DFT results

r²SCAN predicts that Cu2C2N3H2Br2 [C2/c] has an average on-site force constant of Cu of 117 N/m, an average on-site force constant of C of 875 N/m, an average on-site force constant of N of 650 N/m, an average on-site force constant of H of 236 N/m and an average on-site force constant of Br of 63 N/m. r²SCAN predicts that Sc2AsSe [P63/mmc] has an average Bader volume of Sc of 11.3 Å^3, an average Bader volume of As of 29.8 Å^3 and an average Bader volume of Se of 30.1 Å^3. r²SCAN gives Fe4Ir15Pd [P4/mmm] a density of states at the Fermi level of 0.93 per eV per atom. r²SCAN predicts that V2RhPt9 [P4/mmm] has a shear modulus G of 106 GPa, a Young modulus of 279 GPa, a lateral contraction ratio ν of 0.32, a theoretical density of 18.3 g/cm3, a B of 253 GPa and a universal elastic anisotropy (A_U) of 0.29. r²SCAN predicts that TiV3W4 [Pmmm] has an imaginary part of the dielectric constant due to interband transitions at 0.5 eV of 97, an imaginary part of the dielectric constant due to interband transitions at 0.75 eV of 33, an imaginary part of the dielectric constant due to interband transitions at 1 eV of 21, an imaginary part of the dielectric constant due to interband transitions at 1.25 eV of 18, an imaginary part of the dielectric constant due to interband transitions at 1.5 eV of 19 and an imaginary part of the dielectric constant due to interband transitions at 2 eV of 23. GGA-PBEsol predicts that zinc-blende aluminum arsenide [F-43m] has a V/N of 22.9 Å3/atom. When it is measured, the volume is 22.67 Å³/atom (diffraction). r²SCAN gives MoRh2Pt [Pmm2] (+2.25% uniaxial strain along [010], other dimensions held) an average DOS within approximately ±0.2 eV of the Fermi level of 1.067 states/eV per atom, an average band velocity magnitude at E_F of 3.612 10⁵ m/s, a total energy per atom referenced to zero strain of 10.64 meV atom⁻¹ and a uniaxial stress (tension positive) of 10.29 GPa. r²SCAN gives Ca2MgAg2 [P4/mbm] a 450 nm reflectance of 68 %, a 550 nm reflectance of 79 %, a 633 nm reflectance of 80 % and a 650 nm reflectance of 82 %. r²SCAN gives PdSi3P2 [P1] a highest thickness-shear piezoelectric coupling K² of 0.7 %, a maximum clamped-film piezoelectric constant e_31,f of 0.34 C m⁻² and a (e_31,f²/ε)_max of 0.55 GPa. r²SCAN gives Ag3Au [I4/mmm] a V/N of 17.3 Å3/atom. r²SCAN predicts that SrMg2O3 [Immm] has an a-axis electron effective mass of 0.36 m_0, an electron effective mass along c of 0.48 m_0 and an electron mass parallel to the b-axis of 0.50 m_0. r2SCANh gives ordered ZnZr0.25Ti0.75N2 [Cm] a magnetic moment per atom of 0.00 μB/atom.